Q: What does r²SCAN give for USrBa$_{2}$O$_{6}$ (P2$_{1}$/c)?
A: The highest phonon frequency is 713 cm-1, the mean phonon frequency is 251 cm-1, the Debye temperature of the mean phonon frequency is 482 K, the widest phonon gap is 68 cm-1, the zero point energy is 46.7 meV/atom and the isochoric specific heat at 298 K is 0.308 J/(g K).

Q: What does r²SCAN with HSE06 band edges give for a Sn monovacancy (V$_{\mathrm{Sn}}$) in spinel tin(IV) nitride (Wyckoff position 16d at (0.5, 0.5, 0.5), chemical potentials set by the host's decomposition phases) (remark: further charges may be stable)?
A: The formation energy with Fermi level at valence band top (charge +4) is 2.64 eV, the formation energy with Fermi level at valence band top (charge +3) is 3.13 eV, the formation energy with Fermi level at valence band top (charge +2) is 3.75 eV, the formation energy with Fermi level at valence band top (charge +1) is 5.33 eV, the formation energy with Fermi level at valence band top (charge 0) is 6.73 eV and the formation energy with Fermi level at valence band top (charge -1) is 8.78 eV.

Q: What does HSE06, of the electrons alone, at long wavelengths give for ordered PbZr$_{0.5}$Ti$_{0.5}$O$_{3}$ (R3m)?
A: The birefringence is 0.081 and the refractive index is 2.374.
Measurements on PbZr0.5Ti0.5O3 (alloy, P4mm) find a refractive index of 2.54 (film, ellipsometry at 633 nm).

Q: What does r²SCAN+rVV10 give for Mg4Te3Se (P-4m2)?
A: The computed least direct gap with spin-orbit coupling is 2.51 eV.

Q: What does HSE give for CrBa$_{2}$F$_{6}$ (P2$_{1}$/c)?
A: The sizes of the largest moments within atomic spheres (Cr) is 3.08 μB.

Task: estimate the r²SCAN with HSE06 band edges result for Cu in an interstitial position (Cu$_{\mathrm{i}}$) in auric oxide (Fdd2) (in equilibrium with the competing phases the host would decompose into).
Answer: formation energy with Fermi level at valence band top (charge +1) 0.78 eV and formation energy with Fermi level at valence band top (charge 0) 3.05 eV

Task: estimate the HSE result for the Ge-Al pair (Ge$_{\mathrm{Y}}$–Al$_{\mathrm{Y}}$) in C-type yttria (remark: the host may rearrange around Al_Y–Ge_Y(+3)).
Answer: binding energy (positive if they attract) (Al_Y(+2) + Ge_Y(+1) → Al_Y–Ge_Y(+3)) 0.41 eV

Task: estimate the r²SCAN result for CrAmOS2 (C2/m).
Answer: energy of formation -2.0 eV per atom

Q: What does GGA-PBEsol give for ZrSc$_{2}$S$_{4}$ (Cmmm)?
A: The lowest optical phonon at the zone centre (negative if imaginary) is 117.8 cm⁻¹, the electron-phonon coupling constant λ is 0.511 and the electrons' mean free path at 300 K is 4.231 nm.

Task: estimate the r²SCAN result for Ru$_{6}$Li$_{2}$NaO$_{12}$ (P$\bar{6}$).
Answer: mean Bader charge (Na) 0.90 e, mean Bader charge (Li) 0.91 e, mean Bader charge (Ru) 1.64 e and mean Bader charge (O) -1.05 e

Task: estimate the rev-vdW-DF2 result for ZrPtAl (P-62m) (remark: doubtful: the average over energy may be far from the value at the Fermi level itself, and can even change the other way).
Answer: density of states within about 0.2 eV of the Fermi level 0.647 states/eV per atom

Task: estimate the r²SCAN result for Sn$_{3}$CoSc (Cmmm).
Answer: quadrupole coupling size (Co) 20.8 MHz and highest NQR line (Co) 4.46 MHz